* cubic LiAg3HfS4 (space group #215): r²SCAN volume 24.1 Å³ per atom
* tetragonal Ta2Co (space group #140): PBEsol volume 15.0 Å³ per atom; vs experimental value: volume 15.49 Å³/atom (diffraction)
* tetragonal Sr8Fe8O23: r²SCAN volume 11.6 Å³ per atom; vs experimental value: volume 11.79 Å³/atom (diffraction)
* tetragonal TaAu4Zn5 (space group #123): r²SCAN volume 15.7 Å³ per atom
* monoclinic Y8Cu3Si3S21 (space group #4): r²SCAN volume 20.9 Å³ per atom
* triclinic Mn2TiO6 (space group #1): r²SCAN volume 10.1 Å³ per atom
* trigonal CaMg2As2 (space group #164): LDA volume 22.1 Å³ per atom; vs experimental value: volume 23.26 Å³/atom (diffraction)
* Rb3UNp3S8 (space group R-3m): r2SCAN+rVV10 volume 30.2 Å³ per atom
* K2CrBr4 (space group P4/mmm): r2SCAN+U+rVV10 volume 33.5 Å³ per atom
* tetragonal TiMnSb (space group #129): r²SCAN volume 18.5 Å³ per atom
* monoclinic Li4CdSn2S7 (space group #9): r²SCAN volume 22.6 Å³ per atom
* rhombohedral Na3Li(NO3)4 (space group #155): r²SCAN volume 12.2 Å³ per atom
* trigonal ordered Sc0.75Ga0.25N (space group #156): r²SCAN volume 11.4 Å³ per atom
* monoclinic Ga5AlSb4As2 (space group #8): LDA volume 26.2 Å³ per atom
* CsTlSb (space group P-1): r2SCAN+rVV10 volume 41.1 Å³ per atom
* monoclinic ordered Hg0.5Zn0.5Se (space group #8), Pm order with 50% unlike pairs: PET-OMat-S (machine-learned potential) volume 27.1 Å³ per atom
* rhombohedral CsAu2RhCl6 (space group #148), at 6 GPa: SevenNet-0 (machine-learned potential) volume 23.4 Å³ per atom
* PtCu4Au2 (space group I4/mmm): r²SCAN volume 15.2 Å³ per atom
* orthorhombic RbEuI3 (space group #63): r2SCAN+rVV10 volume 43.4 Å³ per atom
* Zr3TiN4 (space group Pm-3m): r²SCAN volume 11.5 Å³ per atom
* chalcopyrite copper gallium diselenide, +0.75% biaxial strain in the (110) plane: r²SCAN volume 22.0 Å³ per atom; vs experimental value: unstrained CuGaSe2 (I-42d): volume 21.76 Å³/atom (293 K, diffraction)
* KAuTe (space group P63/mmc): r2SCAN+rVV10 volume 30.4 Å³ per atom; vs experimental value: volume 30.36 Å³/atom (diffraction)
* Cu2CoSe3 (space group P-3): r2SCAN+rVV10 volume 17.4 Å³ per atom
* orthorhombic Y3Ru3Al (space group #63): r²SCAN volume 20.7 Å³ per atom